{"compound": "indium oxychloride (InOCl)", "space_group": "Pmmn", "system": "conduction electrons", "method": "HSE06 + SOC", "S at carrier concentration 1e+18 cm⁻³ and T = 300 K [uV/K]": -357, "S at carrier concentration 1e+19 cm⁻³ and T = 300 K [uV/K]": -172, "S at carrier concentration 1e+20 cm⁻³ and T = 300 K [uV/K]": -50}
{"compound": "C₈H₁₂", "space_group": "C2/c", "system": "at 4 GPa", "method": "r2SCAN+D3(BJ)", "longest C–neighbour distance in the first coordination sphere [Å]": 1.525, "volumetric change [%]": -18.15}
{"compound": "BaCaAg₂Zn₂", "space_group": "P-3m1", "method": "r2SCAN", "second-order elastic constant C11 [GPa]": 66.6, "second-order elastic constant C12 [GPa]": 41.6, "second-order elastic constant C13 [GPa]": 32.3, "second-order elastic constant C33 [GPa]": 41.2, "second-order elastic constant C44 [GPa]": 9.8, "second-order elastic constant C14 [GPa]": 0.2}
{"compound": "Ba₂Au₂Al₆Ge₃", "space_group": "I4mm", "method": "r2SCAN", "mean Bader charge on barium atoms [e]": 1.28, "mean Bader charge on gold atoms [e]": -3.06, "mean Bader charge on aluminum atoms [e]": 1.65, "mean Bader charge on germanium atoms [e]": -2.12}
{"compound": "Hg₄ZnSSe₄", "space_group": "R3m", "system": "on the lattice of Cd4ZnSSe4", "method": "r2SCAN", "lowest zone-centre optic mode frequency (negative when imaginary) [cm⁻¹]": 14.41}
{"compound": "InHf2Te4", "space_group": "P2/m", "method": "r2SCAN+rVV10", "bare Drude plasma energy [eV]": 2.77, "lowest of the three principal unscreened plasma energies [eV]": 0.96, "first (lowest) plasmon energy [eV]": 0.86, "above-plasmon transparency window width [eV]": 0.00, "opaque-surface solar absorptance α_sol [%]": 61, "visible light transmittance of a 10 nm film [%]": 44}
{"compound": "Zr₃SiO₈", "space_group": "I-42m", "system": "Zr interstitial (Zrᵢ), in the growth that favours it most", "method": "r2SCAN with HSE06 band edges", "remark": "further charges may be stable", "defect formation energy ΔHD,q (q = +5, EF = EV) [eV]": -10.37, "defect formation energy ΔHD,q (q = +3, EF = EV) [eV]": -6.45, "defect formation energy ΔHD,q (q = +2, EF = EV) [eV]": -3.40, "defect formation energy ΔHD,q (q = +1, EF = EV) [eV]": 1.26, "defect formation energy ΔHD,q (q = 0, EF = EV) [eV]": 6.10}
{"compound": "ZrTiCu", "space_group": "I4mm", "method": "r2SCAN", "spectral reflectance R(λ) at 450 nm [%]": 64, "spectral reflectance R(λ) at 550 nm [%]": 63, "spectral reflectance R(λ) at 633 nm [%]": 59, "spectral reflectance R(λ) at 650 nm [%]": 59}
{"compound": "Ba₄AgAu", "space_group": "P4/mmm", "method": "r2SCAN", "μ_Ag [Bohr magnetons]": -0.05, "μ_Au [Bohr magnetons]": 0.12}
{"compound": "C₁₈H₁₂Br₂MnN₆", "space_group": "P-1", "method": "r2SCAN+rVV10", "E_hull [meV per atom]": 218, "cohesive energy per atom [eV/atom]": 5.24, "ρ [g/cm^3]": 1.96}
{"compound": "Sr2MnZn2As2O2", "space_group": "I4/mmm", "method": "r2SCAN", "shear modulus [GPa]": 42.7, "Young's modulus of elasticity [GPa]": 107, "negative ratio of transverse to axial strain": 0.25, "ρ [g/cm^3]": 5.67, "bulk modulus [GPa]": 68.1, "universal anisotropy index (5G_V/GR + KV/KR − 6)": 0.58}
{"compound": "Sc₇BCl₁₂", "space_group": "R3", "method": "r2SCAN", "V/N [Å³/atom]": 22, "measured": "Sc7BCl12 (R-3): volume = 21.75 Å³/atom (diffraction)"}
{"compound": "wurtzite gallium nitride", "system": "Au diffusing interstitially, q = +1", "method": "r2SCAN", "(0 0 1) in-plane migration barrier [eV]": 1.09, "upper-bound migration barrier for 3D percolation [eV]": 1.39}
{"compound": "YSc₂Mg", "space_group": "P4mm", "method": "r2SCAN", "DOS(EF) [per eV per atom]": 0.91}
{"compound": "Sr2Ag4Zn3Sn", "space_group": "P-4m2", "method": "r2SCAN", "Sr-site Vzz [×10²¹ V/m²]": -1.43, "asymmetry parameter η of the Sr EFG tensor": 0.96, "size of the Sr NMR quadrupolar coupling CQ [MHz]": 10.5, "max. NQR freq. (Sr) [MHz]": 1.62, "Sn-site Vzz [×10²¹ V/m²]": -11.4, "asymmetry parameter η of the Sn EFG tensor": 0.00}
{"compound": "BaAgZn₂Ga", "space_group": "Imm2", "system": "at 1 GPa", "method": "r2SCAN", "longest Ag–neighbour distance in the first coordination sphere [Å]": 2.655, "volumetric change [%]": -1.831}
{"compound": "CaMn(PO₄)₂", "space_group": "P-3", "method": "r2SCAN + SOC", "spin magnetization [T]": 0.26}
{"compound": "Cu(C4H4N2)(SCN)", "space_group": "P21", "system": "electrons", "method": "HSE06 + SOC", "remark": "The electrons are so heavy that they may hop rather than move in bands, which the calculation assumes", "S at carrier concentration 1e+18 cm⁻³ and T = 600 K [uV/K]": -796, "S at carrier concentration 1e+19 cm⁻³ and T = 600 K [uV/K]": -598, "S at carrier concentration 1e+20 cm⁻³ and T = 600 K [uV/K]": -400, "S at carrier concentration 1e+21 cm⁻³ and T = 600 K [uV/K]": -200}
{"compound": "corundum-type Mg₄Ta₂O₉", "space_group": "P-3c1", "system": "Ta interstitial (Taᵢ)", "method": "r2SCAN with HSE06 band edges", "remark": "further charges may be stable", "(-1/+1) charge transition level above the VBM [eV]": 5.09, "(-1/+1) charge transition level below the CBM [eV]": 0.86}
{"compound": "Cu-MOF-74 (C₈H₂Cu₂O₆)", "system": "(11-20) face, terminated by Cu over O, from the bulk band edges", "method": "HSE06", "surface EA [eV]": 3.7}
{"compound": "In₄AlN₄As", "space_group": "R3m", "system": "+2.4% uniaxial strain along [0001]", "method": "SG4", "V/N [Å³/atom]": 16}
{"compound": "Y3Sc3In2", "space_group": "Pmmm", "method": "r2SCAN", "In-site Vzz [×10²¹ V/m²]": -1.84, "asymmetry parameter η of the In EFG tensor": 0.90, "size of the In NMR quadrupolar coupling CQ [MHz]": 34.3, "max. NQR freq. (In) [MHz]": 5.33}
{"compound": "Mg₇Au₂Ga", "space_group": "P3m1", "method": "r2SCAN", "spectral reflectance R(λ) at 450 nm [%]": 70, "spectral reflectance R(λ) at 550 nm [%]": 68, "spectral reflectance R(λ) at 633 nm [%]": 60, "spectral reflectance R(λ) at 650 nm [%]": 58}
{"compound": "BaSb₂B₂O₇", "space_group": "R32", "system": "holes", "method": "r2SCAN + SOC", "maximum power factor divided by relaxation time at 300 K [×10¹⁰ W/(m K² s)]": 4.3, "maximum power factor divided by relaxation time at 600 K [×10¹⁰ W/(m K² s)]": 9.5, "maximum power factor divided by relaxation time at 900 K [×10¹⁰ W/(m K² s)]": 13}
{"compound": "cubic calcium hexafluorozirconate", "system": "(001) face, 12.8 Å film", "method": "LDA", "surface ionization potential (IP) [eV]": 9.7}
{"compound": "Y₂MgIr₄Si₃", "space_group": "P-4m2", "method": "r2SCAN", "spectral reflectance R(λ) at 450 nm [%]": 54, "spectral reflectance R(λ) at 550 nm [%]": 46, "spectral reflectance R(λ) at 633 nm [%]": 50, "spectral reflectance R(λ) at 650 nm [%]": 50}
{"compound": "rutile germanium dioxide", "space_group": "P4₂/mnm", "method": "SOGGA11", "V/N [Å³/atom]": 10, "measured": "volume = 9.22 Å³/atom (diffraction)"}
{"compound": "Ag2GaAl6", "space_group": "Immm", "method": "r2SCAN", "second-order elastic constant C11 [GPa]": 123, "second-order elastic constant C12 [GPa]": 62.6, "second-order elastic constant C13 [GPa]": 70.4, "second-order elastic constant C22 [GPa]": 134, "second-order elastic constant C23 [GPa]": 90.0, "second-order elastic constant C33 [GPa]": 93.7}
{"compound": "La5CO4", "space_group": "I4/m", "method": "r2SCAN", "La-5d N(EF) per eV per La atom": 0.51, "La-4f N(EF) per eV per La atom": 0.12, "C-2p N(EF) per eV per C atom": 0.17, "O-2p N(EF) per eV per O atom": 0.038}
{"compound": "LuAuS₂", "space_group": "P6₃/mmc", "system": "(20-21) face", "method": "r2SCAN", "remark": "may be polar", "specific surface energy [J/m2]": 0.6}
{"compound": "double perovskite Sr₂NiReO₆", "method": "r2SCAN+U", "size of the Ni NMR quadrupolar coupling CQ [MHz]": 1.17, "max. NQR freq. (Ni) [MHz]": 0.587, "Re-site Vzz [×10²¹ V/m²]": -5.66, "asymmetry parameter η of the Re EFG tensor": 0.00, "size of the Re NMR quadrupolar coupling CQ [MHz]": 266, "max. NQR freq. (Re) [MHz]": 79.7}
{"compound": "CoFeAlO₄", "space_group": "P4₁", "method": "r2SCAN+U", "formation energy from the elements [eV/atom]": -2.1}